First-principles data

Within vdW-DF-cx, Co$_2$NiCu$_3$ (space group P3m1) is found to have a net spin moment of 0.62 Bohr magnetons per atom.

HoSb$_2$O$_4$I (space group P4/mmm) was studied in PBEsol+SOC, where its net spin moment equals 0.48 Bohr magnetons per atom.

Within r2SCAN, Nb$_4$VIr$_5$ (space group P4/mmm) is found to have a net spin moment of 0.00 Bohr magnetons per atom.

Within r2SCAN+U, K$_2$InPuCl$_6$ (space group P2$_1$/c) is found to have a net spin moment of 0.50 Bohr magnetons per atom.

FeCo2Zn (space group Fm-3m) was studied in r2SCAN-L, where its net spin moment equals 1.23 Bohr magnetons per atom.

Within r2SCAN+rVV10, Hg$_2$CdI$_6$ (space group C2/c) is found to have a net spin moment of 0.00 Bohr magnetons per atom.

Sc$_2$Sn$_3$N$_4$ (space group P2$_1$/m) was studied in r2SCAN+rVV10, where its net spin moment equals 0.00 Bohr magnetons per atom.

orthorhombic lithium thioindate was studied in r2SCAN+rVV10, where its net spin moment equals 0.00 Bohr magnetons per atom.

Within r2SCAN, Li$_2$TaO$_3$ (space group Pmc2$_1$) is found to have a net spin moment of 0.00 Bohr magnetons per atom.

FrAg$_4$Cl$_7$ (space group Immm) was studied in r2SCAN+rVV10, where its net spin moment equals 0.07 Bohr magnetons per atom.

TiVSi4 (space group F222) was studied in r2SCAN, where its net spin moment equals 0.00 Bohr magnetons per atom.

MnB$_4$ (manganese tetraboride) (space group Immm) (+3% [001]/[100] shear strain) was studied in r2SCAN, where its net spin moment equals 0.13 Bohr magnetons per atom.

Within r2SCAN, MnThGeO$_6$ (space group P312) is found to have a net spin moment of 0.00 Bohr magnetons per atom.

Within r2SCAN, Sc3As (space group I-4) is found to have a net spin moment of 0.00 Bohr magnetons per atom.

ordered Cs$_2$HgI$_{0.875}$Br$_3$Cl$_{0.125}$ (space group Cm) was studied in HSEsol, where its net spin moment equals 0.00 Bohr magnetons per atom.

Measurements on Co2TiSn (Fm-3m) find a saturation moment per atom of 0.48 μB. Within revPBE, Heusler Co$_2$TiSn is found to have a net spin moment of 0.50 Bohr magnetons per atom.